DFT results

rVV10 run on zirconium molybdenum telluride ZrMo2Te6 (No. 162) finished: lowest ω_opt(Γ) (< 0 if imaginary) = -59.31 cm⁻¹
HSE run on Ag3PS4 (P-43m), +1.5% biaxial strain in the (111) plane, other dimensions held finished: lowest ω_opt(Γ) (< 0 if imaginary) = 16.83 cm⁻¹
rVV10 run on 2H-tungsten diselenide finished: lowest ω_opt(Γ) (< 0 if imaginary) = 20.43 cm⁻¹, κ_l,avg (300 K) = 31.05 W/(m·K), κ_lat ⊥ c at 300 K = 45.25 W/(m·K), κ_L,c(300 K) = 2.658 W/(m·K), average lattice thermal conductivity of the isotopically pure crystal at 300 K = 33.15 W/(m·K) [expt.: thermal conductivity 2 W/(m K) (along c, bulk), thermal conductivity 40 W/(m K) (in the basal plane, 295 K, time-domain thermoreflectance)]
r²SCAN run on Rh2LaB2C (No. 139), at the lattice parameters of LaRh2B2N finished: lowest ω_opt(Γ) (< 0 if imaginary) = 113.9 cm⁻¹
GGA-PBEsol run on Na2SrCdCl6 (Fm-3m) finished: lowest ω_opt(Γ) (< 0 if imaginary) = -94.87 cm⁻¹, mean high-frequency relative permittivity = 2.734, orientationally averaged refractive index in the long-wavelength limit = 1.653, linear birefringence (e-ray index minus o-ray index) = 0.000
GGA-PBEsol run on intermetallic NbWMo2 (No. 123) finished: lowest ω_opt(Γ) (< 0 if imaginary) = 150.5 cm⁻¹, phonon-limited basal-plane resistivity at 300 K = 3.945 μΩ-cm, c-axis electron-phonon resistivity at 300 K = 4.048 μΩ-cm, e-ph coupling constant = 0.246, electron mean free path λ (300 K) = 20.01 nm
GGA-PBEsol run on Ca2InNi2 (Immm) finished: lowest ω_opt(Γ) (< 0 if imaginary) = 100.2 cm⁻¹
GGA-PBEsol run on hafnium zirconium oxide HfZr2O6 (No. 8) finished: lowest ω_opt(Γ) (< 0 if imaginary) = 98.71 cm⁻¹, mean high-frequency relative permittivity = 4.595, orientationally averaged refractive index in the long-wavelength limit = 2.144
r²SCAN run on antiperovskite La3InO (Pm-3m) finished: lowest ω_opt(Γ) (< 0 if imaginary) = 87.17 cm⁻¹
r²SCAN run on iridium rhodium silicide Ir5RhSi4 (No. 12), under biaxial strain of +2.4% in the (001) plane finished: lowest ω_opt(Γ) (< 0 if imaginary) = 70.49 cm⁻¹
r²SCAN run on barium vanadium palladium oxide BaV2PdO8 (No. 147), under biaxial strain of -1% in the (11-20) plane finished: lowest ω_opt(Γ) (< 0 if imaginary) = 81.78 cm⁻¹, mean high-frequency relative permittivity = 5.275, orientationally averaged refractive index in the long-wavelength limit = 2.297
GGA-PBEsol run on half-Heusler PtTiGe (No. 216), under biaxial strain of -3% in the (110) plane finished: lowest ω_opt(Γ) (< 0 if imaginary) = 199.8 cm⁻¹, mean high-frequency relative permittivity = 19.01, orientationally averaged refractive index in the long-wavelength limit = 4.360
PET-OMAD-S (machine-learned potential) run on Ni2B (I4/mcm), -2.4% uniaxial strain along [001] finished: lowest ω_opt(Γ) (< 0 if imaginary) = 149.1 cm⁻¹
LDA+SOC run on intermetallic Ti2Mg (No. 139) finished: lowest ω_opt(Γ) (< 0 if imaginary) = 151.6 cm⁻¹
PET-MAD-S 1.6+D3(BJ) (machine-learned potential) run on francium lutetium fluoride Fr3LuF6 (No. 87) finished: lowest ω_opt(Γ) (< 0 if imaginary) = 47.20 cm⁻¹
vdW-DF-C09 run on intermetallic IrIn2 (No. 225) finished: lowest ω_opt(Γ) (< 0 if imaginary) = 149.1 cm⁻¹